{"formula": "SrAs2", "sg": "P21/c, #14", "xc": "r²SCAN+rVV10", "VB1–VB2 splitting [eV]": 0.22}
{"formula": "Nb2AuC", "sg": "R-3m, #166", "xc": "r2SCAN meta-GGA", "lightness in the CIE L*a*b* color space": 75, "a* value": -1, "b*": -2, "chroma C*": 2}
{"formula": "Cs2SiSe2S", "sg": "C2/m, #12", "xc": "r²SCAN+rVV10", "stiffness matrix element C11 [GPa]": 29.5, "stiffness matrix element C12 [GPa]": 4.6, "stiffness matrix element C13 [GPa]": 12.0, "stiffness matrix element C22 [GPa]": 40.3, "stiffness matrix element C23 [GPa]": 6.4, "stiffness matrix element C33 [GPa]": 37.4}
{"formula": "NaLi3Be2TeS3", "sg": "Cm, #8", "xc": "PET-MAD-S 1.6 (machine-learned potential)", "average volume per atom [A^3/atom]": 18.4}
{"formula": "Ca2Pt6AlB", "sg": "R-3m, #166", "xc": "r2SCAN meta-GGA", "shortest Pt–B distance [Å]": 2.09, "shortest Pt–Al distance [Å]": 2.52, "shortest Ca–Pt distance [Å]": 3.04}
{"formula": "HgGe4Br8", "sg": "C2/m", "xc": "r²SCAN+rVV10", "E_form [eV atom⁻¹]": -0.47}
{"formula": "BaLa2ZnO5", "sg": "Pnma", "xc": "r2SCAN meta-GGA", "calculated electronic band gap [eV]": 3.60, "measured": "BaLa2ZnO5 (I4/mcm): optical gap = 4.7 eV (roughly, from a Tauc plot for an indirect gap, at an unstated temperature, by diffuse reflectance, on a powder)"}
{"formula": "gamma-Y2Si2O7", "sg": "P21/c", "case": "neutral O vacancy, site 2a at 0 0 0, O-rich", "xc": "r2SCAN meta-GGA", "unrelaxed E_form [eV]": 6.73, "variation of the total magnetic moment [μB]": 0.0}